First-principles data

KGd(SO4)2·H2O [#14] / r²SCAN / heat capacity at 50 K and constant volume 61 J/(mol K) / heat capacity at 100 K and constant volume 123 J/(mol K) / heat capacity at 200 K and constant volume 192 J/(mol K) / heat capacity at 298 K and constant volume 237 J/(mol K) / heat capacity at 600 K and constant volume 306 J/(mol K) / heat capacity at 1000 K and constant volume 338 J/(mol K)
MnFeGaO4 [#74] / r2SCAN+U / heat capacity at 50 K and constant volume 14.0 J/(mol K) / heat capacity at 100 K and constant volume 49.0 J/(mol K) / heat capacity at 200 K and constant volume 106.4 J/(mol K) / heat capacity at 298 K and constant volume 135.1 J/(mol K) / heat capacity at 600 K and constant volume 163.1 J/(mol K) / heat capacity at 1000 K and constant volume 170.1 J/(mol K)
Sn3GeO8 [#71] / r²SCAN / heat capacity at 50 K and constant volume 23 J/(mol K) / heat capacity at 100 K and constant volume 79 J/(mol K) / heat capacity at 200 K and constant volume 167 J/(mol K) / heat capacity at 298 K and constant volume 217 J/(mol K) / heat capacity at 600 K and constant volume 274 J/(mol K) / heat capacity at 1000 K and constant volume 289 J/(mol K)
CoTa2F12 [#2] / r2SCAN+U+rVV10 / heat capacity at 50 K and constant volume 76 J/(mol K) / heat capacity at 100 K and constant volume 164 J/(mol K) / heat capacity at 200 K and constant volume 258 J/(mol K) / heat capacity at 298 K and constant volume 304 J/(mol K) / heat capacity at 600 K and constant volume 352 J/(mol K) / heat capacity at 1000 K and constant volume 366 J/(mol K)
SnGeS3 [#14] / r2SCAN+rVV10 / heat capacity at 50 K and constant volume 38.5 J/(mol K) / heat capacity at 100 K and constant volume 71.0 J/(mol K) / heat capacity at 200 K and constant volume 102.0 J/(mol K) / heat capacity at 298 K and constant volume 113.0 J/(mol K) / heat capacity at 600 K and constant volume 121.5 J/(mol K) / heat capacity at 1000 K and constant volume 123.5 J/(mol K)
palladium hexafluoroantimonate (PdSb2F12) [#2] / r2SCAN+rVV10 / heat capacity at 50 K and constant volume 75 J/(mol K) / heat capacity at 100 K and constant volume 158 J/(mol K) / heat capacity at 200 K and constant volume 253 J/(mol K) / heat capacity at 298 K and constant volume 302 J/(mol K) / heat capacity at 600 K and constant volume 351 J/(mol K) / heat capacity at 1000 K and constant volume 366 J/(mol K)
VO2 [C2/c] / r2SCAN+U / heat capacity at 50 K and constant volume 4.8 J/(mol K) / heat capacity at 100 K and constant volume 18.9 J/(mol K) / heat capacity at 200 K and constant volume 41.7 J/(mol K) / heat capacity at 298 K and constant volume 54.0 J/(mol K) / heat capacity at 600 K and constant volume 67.8 J/(mol K) / heat capacity at 1000 K and constant volume 72.0 J/(mol K) [observed: V2O4 (P21/c): heat capacity 28.3 cal/(mol K) (298 K)]
Ba7Pd(BO3)6 [R-3] / r²SCAN / heat capacity at 50 K and constant volume 138 J/(mol K) / heat capacity at 100 K and constant volume 291 J/(mol K) / heat capacity at 200 K and constant volume 458 J/(mol K) / heat capacity at 298 K and constant volume 554 J/(mol K) / heat capacity at 600 K and constant volume 698 J/(mol K) / heat capacity at 1000 K and constant volume 755 J/(mol K)
Cu3VTe3Se [#160] / r²SCAN / heat capacity at 50 K and constant volume 70.4 J/(mol K) / heat capacity at 100 K and constant volume 134.4 J/(mol K) / heat capacity at 200 K and constant volume 177.6 J/(mol K) / heat capacity at 298 K and constant volume 188.8 J/(mol K) / heat capacity at 600 K and constant volume 196.8 J/(mol K) / heat capacity at 1000 K and constant volume 198.4 J/(mol K)
Ag2FeGeSe4 [#31] / r²SCAN / heat capacity at 50 K and constant volume 84.0 J/(mol K) / heat capacity at 100 K and constant volume 142.4 J/(mol K) / heat capacity at 200 K and constant volume 180.8 J/(mol K) / heat capacity at 298 K and constant volume 190.4 J/(mol K) / heat capacity at 600 K and constant volume 197.6 J/(mol K) / heat capacity at 1000 K and constant volume 198.4 J/(mol K)
Lu3(SeO3)4F [#173] / r²SCAN / heat capacity at 50 K and constant volume 84 J/(mol K) / heat capacity at 100 K and constant volume 188 J/(mol K) / heat capacity at 200 K and constant volume 316 J/(mol K) / heat capacity at 298 K and constant volume 384 J/(mol K) / heat capacity at 600 K and constant volume 460 J/(mol K) / heat capacity at 1000 K and constant volume 484 J/(mol K)
NiSi [Pmmn] / r²SCAN / heat capacity at 50 K and constant volume 5.6 J/(mol K) / heat capacity at 100 K and constant volume 20.4 J/(mol K) / heat capacity at 200 K and constant volume 37.6 J/(mol K) / heat capacity at 298 K and constant volume 43.6 J/(mol K) / heat capacity at 600 K and constant volume 48.2 J/(mol K) / heat capacity at 1000 K and constant volume 49.2 J/(mol K) [observed: NiSi (Pnma): heat capacity 45.54 J/(mol K) (298.15 K, adiabatic calorimetry)]